First-principles data

| formula | symmetry | system | functional | remark | result | experimental value |
|---|---|---|---|---|---|---|
| potassium lead manganese bromide (KPbMnBr$_{6}$) | P$\bar{3}$1c, #163 | - | r2SCAN+U+rVV10 shifted to the HSE06 gap | - | theoretical absorption edge offset above E$_{g}$ 0.44 eV; coefficient of direct absorption for 589 nm light 6.5 per μm; limiting efficiency of a 0.5-micrometre-thick solar cell based on the direct absorption spectrum 10.8 % | - |
| thallium titanium bromide (Tl$_{2}$TiBr$_{6}$) | P2$_{1}$/c, #14 | - | r2SCAN+rVV10 | - | NN Ti–Br separation 2.51 Å; NN Tl–Br separation 3.33 Å | - |
| barium copper nitride (Ba$_{8}$CuN$_{2}$) | C2/m, #12 | - | r2SCAN+rVV10 | - | maximum ρλ over the transport axes 94.8 ×10⁻¹⁶ Ω m²; transport spin polarization 28 % | - |
| strontium platinum silicide (SrPt$_{2}$Si) | P6$_{2}$22, #180 | - | r²SCAN | - | NN Pt–Si separation 2.35 Å; NN Sr–Pt separation 3.17 Å | - |
| La6Sn2BiTe3 | C2/m | - | r2SCAN+rVV10 | - | electronic density of states N(E$_{F}$) with SO coupling 0.25 per eV per atom | - |
| yttrium nickel germanide (Y$_{2}$Ni$_{3}$Ge) | R$\bar{3}$m, #166 | - | r²SCAN | - | real part of the dielectric function at 633 nm -5.3; ε$_{2}$ at 633 nm 14 | - |
| sodium lithium gold fluoride (NaLiAu$_{2}$F$_{8}$) | C2/m, #12 | (001) in-plane biaxial strain of +1.2% | HSE | - | lowest optical-branch frequency at the BZ center (negative for an imaginary mode) -94.20 1/cm | - |
| nickel chromium selenide (NiCr$_{2}$Se$_{4}$) | C2/m, #12 | (100)-oriented surface, terminated by a half layer of Ni over Se | r²SCAN | - | Ni surface-atom displacement along the outward normal, referenced to the slab center -0.53 Å | - |
| TaCr2Mn | F-43m | - | HISS | - | lowest optical-branch frequency at the BZ center (negative for an imaginary mode) 179.5 1/cm | - |
| CaFeO3 | Pnma | - | r²SCAN | - | magnetic moment on the iron atom 3.15 μB | ordered moment = 3.5 μB (for Fe, the larger of two Fe moments, in a spiral model, at 15 K, by neutron diffraction, on a powder) |
| Y-Ga compound YGa | Cmcm, #63 | - | BEEF-vdW | - | cell volume per atom 24 Å3/atom | volume = 23.79 Å³/atom (diffraction) |
| Sr$_{2}$YCo$_{2}$GaO$_{7}$ | Ima2, #46 | - | r2SCAN+U | - | energy above the ground-state hull 27 meV atom⁻¹; ρ 5.40 g/cm^3 | - |
| VRuRhGa | F-43m | - | r²SCAN | - | density of states at the Fermi energy 0.93 per eV per atom | - |
| Cr-Ir-Al compound CrIrAl$_{2}$ | Fm$\bar{3}$m, #225 | - | r²SCAN | - | ρ 9.01 g/cm^3 | - |
| potassium manganese chromium oxide (K$_{3}$MnCrO$_{8}$) | R3m, #160 | Mn$_{\mathrm{Cr}}$ | HSE | further charges may be stable | (+/0) defect level above the top of the valence band 1.14 eV; (+/0) defect level below the bottom of the conduction band 0.91 eV | - |
| MgRhGe | P4/nmm | - | r²SCAN | - | modulus of rigidity 46.3 GPa; Young's modulus of elasticity 121 GPa; Poisson ratio (ν) 0.31; ρ 6.53 g/cm^3; bulk modulus of elasticity 107 GPa; A^U 0.96 | - |
| lead tantalum selenide (PbTaSe$_{2}$) | P$\bar{6}$m2, #187 | - | r2SCAN+D4 | - | ΔE$_{f}$ -0.8 eV per atom | - |
| Co-Ni-Rh compound CoNi$_{8}$Rh$_{4}$ | C2/m, #12 | - | r²SCAN | - | elastic modulus c$_{46}$ 7.4 GPa | - |
| TiNbGe$_{2}$As$_{2}$ | P4mm, #99 | - | r²SCAN | - | per-atom electron population of the occupied Ti(3d) states 3.0; titanium 3d band centre (filled states only, Fermi level at zero) -1.95 eV; per-atom electron population of the occupied Nb(4d) states 4.3; niobium 4d band centre (filled states only, Fermi level at zero) -2.78 eV; per-atom electron population of the occupied Ge(4s) states 1.3; germanium 4s band centre (filled states only, Fermi level at zero) -9.20 eV | - |
| Ca-Ag compound Ca$_{5}$Ag | C2/m, #12 | - | r²SCAN | - | main component V$_{zz}$ of the EFG tensor at Ag -7.17 ×10²¹ V/m²; Ag-site field-gradient asymmetry parameter 0.09 | - |
| Péligot's salt (KCrO$_{3}$Cl) | - | - | r²SCAN | - | modulus of rigidity 7.3 GPa; Young's modulus of elasticity 19.1 GPa; Poisson ratio (ν) 0.30; ρ 2.55 g/cm^3; bulk modulus of elasticity 14.9 GPa; A^U 2.3 | density = 2.5 g/cm³ |
| Zr-Co-Ga compound Zr$_{11}$Co$_{4}$Ga$_{9}$ | Cmmm, #65 | - | r²SCAN | - | density of states at the Fermi energy 0.42 per eV per atom | - |
| KSmP$_{2}$S$_{6}$ | P2$_{1}$, #4 | - | r²SCAN | - | elastic modulus c$_{44}$ 17.2 GPa; elastic modulus c$_{55}$ 9.9 GPa; elastic modulus c$_{66}$ 17.7 GPa; elastic modulus c$_{15}$ 0.2 GPa; elastic modulus c$_{25}$ 1.7 GPa; elastic modulus c$_{35}$ 7.0 GPa | - |
| Fm$\bar{3}$m strontium oxide (100) on an I$\bar{4}$ CZTS (001) substrate, lattice match 2 | - | - | r2SCAN+rVV10 | - | work of separation (WoS) 1.17 J/m2; minimum atom–atom distance between film and substrate 1.91 Å | - |